Simulation summary

| crystal | symmetry | system | method | remark | result | measured |
|---|---|---|---|---|---|---|
| amorphous Cu43B30Ni16Zr11 | - | - | r2SCAN | a learned potential made the glass | density d 7.58 g cm⁻³ | - |
| Au2Pd5Te | I4/mmm | - | r2SCAN | - | V_zz at the Te nucleus -3.63 ×10²¹ V/m²; quadrupole asymmetry parameter for tellurium 0.00 | - |
| NiHfGe2 | P4/nmm | (100) surface plane, slab thickness = 7.6 Å | HISS+SOC | - | calculated bandgap energy 0.00 eV | - |
| InBiO2 | P63/mmc | - | r2SCAN | - | lowest optical-branch frequency at the BZ center (negative for an imaginary mode) 35.71 cm^-1 | - |
| melt-quenched amorphous Ga2O3 | - | Ga-site Ca | HSE06 | this method missed its lab check; a learned potential made the glass | standard deviation over sites of the vertical charge transition level above the VBM, charge 0 to -1 0.39 eV | - |
| PdGd | Cmcm | - | r2SCAN | - | ρ_calc 9.58 g cm⁻³ | - |
| ScBiO4 | P2/c | - | r2SCAN | - | ω_max 694 cm^-1; frequency of the highest longitudinal optical (LO) mode at the Γ point 689 cm^-1; mean phonon frequency 348 cm^-1; Debye characteristic temperature from the first moment of the phonon spectrum 667 K; maximum phonon gap 0 cm^-1; zero-point vibrational energy 64.6 meV/atom | - |
| Al2CdSe4 | Fd-3m | - | derived from a search for surface states (r²SCAN+rVV10) | may differ on a face or cut of like energy | surface-to-bulk band gap ratio (semilocal DFT) 60 % | - |
| Pd3In | Pm-3m | -1% uniaxial strain along [001] | r2SCAN | without LO-TO splitting | highest phonon wavenumber at q = 0 (without LO–TO splitting) 198 cm^-1 | - |
| Mg2CaAs2 | P-3m1 | (10-12) surface plane, outermost layer half a plane of Ca, subsurface Mg, from the bulk band edges | HSE06 | - | CBM depth below vacuum 1.82 eV | - |
| ZrSc3P3 | P2_13 | - | r2SCAN | - | wavelength of the dip in R(λ) 490 nm; reflectance at the dip 33 % | - |
| melt-quenched amorphous Te-Ge-Sb-As (30 at.% Ge, 16 at.% Sb and 8 at.% As, balance Te) | - | - | r²SCAN+rVV10 | a learned potential made the glass | volumetric mass density 5.588 g cm⁻³; Young's modulus (Y) 25.508 GPa; mean coordination number 2.883; bond length averaged over all bonds 2.727 Å; ΔE_form 0.058 eV atom⁻¹ | - |
| LaUO2CN2 | Cm | - | r2SCAN | - | hull distance 178 meV/atom; cohesive energy (E_coh) 6.72 eV atom⁻¹; ρ_calc 6.62 g cm⁻³; heat of formation with spin-orbit effects included -2.102 eV atom⁻¹ | - |
| a-Co-P-Nb-B (16 at.% P, 15 at.% Nb and 12 at.% B, balance Co) | - | - | r2SCAN | a learned potential made the glass; this method failed its lab check | vibrational thermal conductivity at 300 K 0.73 W/mK | - |
| YZr2VO8 | I-4 | - | HSE06 | - | calculated bandgap energy 3.76 eV | - |
| MoCo3Si5 | P3m1 | - | HSE06 | - | mean atomic volume 12.9 Å³/atom | - |
| BaSn2Bi | Cm | - | r2SCAN | - | ρ_calc 7.26 g cm⁻³; energy above the convex hull of competing phases 60 meV/atom; cohesive energy (E_coh) 3.21 eV atom⁻¹; density of states at the Fermi level 0.46 per eV per atom | - |
| MoCa2SrN4 | Pbca | - | r2SCAN | - | number of electrons in occupied 4d states per Mo atom 3.9; VBM-referenced center of mass of the occupied Mo 4d partial DOS -3.18 eV; number of electrons in occupied 2p states per N atom 4.4; VBM-referenced center of mass of the occupied N 2p partial DOS -1.62 eV | - |
| ZrSnTe4 | Cmc21 | - | r²SCAN+rVV10 and r²SCAN | - | band center of the strongest IR absorption 162 cm^-1; integrated IR intensity (strongest peak) 335 km/mol; infrared intensity sum 702 km/mol; highest polar LO phonon frequency 225 cm^-1 | - |
| Hg2OS | I-42d | - | r2SCAN | - | ρ_calc 8.631 g cm⁻³; average nearest-neighbor distance ⟨d_NN⟩ 2.351 Å; unit-cell parameter a 5.556 Å; lattice parameter c 11.20 Å; average Hg-site bond length (2 nearest neighbors) 2.281 Å | - |
| RhIn7GeO8 | F-43m | - | r2SCAN | - | density-of-states mass of conduction electrons 0.18 m_0; effective density of states in the conduction band at 300 K 1.9e+18 per cm³; energy distance from the lowest conduction band to the next 2.49 eV; valence-band hole effective mass 4.8 m_0; m_h* (DOS) 25 m_0; effective density of states in the valence band at 300 K 3.2e+21 per cm³ | - |
| Tm4FeSbO10 | Pm | - | r²SCAN+U | 4f moments left out | highest magnetic moment on any atom 3.83 μ_B; volume magnetization μ_0M 0.00 T; energy gain of the FM state over the most stable alternative spin configuration -116 meV per magnetic atom | - |
| SnThTl2S4 | P2/m | - | r²SCAN+rVV10 | - | effective mass of holes at an angle of 18° to [101] 0.24 m_0; m*_h,b 0.27 m_0; effective mass of holes at an angle of 14° to [10−1] 1.4 m_0 | - |
| Y3NiGa3Si2 | P-62m | - | SevenNet-0 (machine-learned potential) | without LO-TO splitting | highest phonon wavenumber at q = 0 (without LO–TO splitting) 238 cm^-1 | - |
| V6C2N | P-31m | (10-11) surface plane, outermost layer V, subsurface V and C | r2SCAN | - | WF 3.16 eV | - |
| B2 MgDy | - | - | r2SCAN | - | mean atomic volume 27.2 Å³/atom | volume = 27.13 Å³/atom (diffraction) |
| diamond cubic Si | Fd-3m | substitutional P dopant complexed with a substitutional Zn dopant | r2SCAN | at or just beyond a band edge in HSE06 | donor level (+/0) above E_v -0.10 eV | - |
| Sn2TaSSe5 | P3m1 | neutral Se monovacancy (site 4 of 5), 36-atom host supercell | optB88-vdW | - | electronic density of states near the Fermi level (within about 0.4 eV) 0.314 states/eV per atom | - |
| NbBiO4 | P2_13 | - | r2SCAN | - | calculated bandgap energy 4.73 eV | NbBiO4 (phase not stated): band gap = 2.6 eV |
| Sc2(SeO3)3·3H2O | R3c | - | r2SCAN | signs depend on the cell's orientation | electro-optical coefficient r33 4.75 pm/V; electro-optical coefficient r13 -1.15 pm/V; electro-optical coefficient r51 -0.28 pm/V; electro-optical coefficient r22 0.08 pm/V | - |
| Cu4Hf3Ge2 | P-62m | - | r2SCAN | - | mean Hf on-site force constant 163 N/m; mean Cu on-site force constant 116 N/m; mean Ge on-site force constant 194 N/m | - |
| Sr2PtGa3 | Pmm2 | - | r2SCAN | - | visible light transmission (VLT) through a 10 nm film 42 %; width of the hyperbolic region 0.11 eV; avg. Im ε_inter for λ from 800 to 2500 nm 27 | - |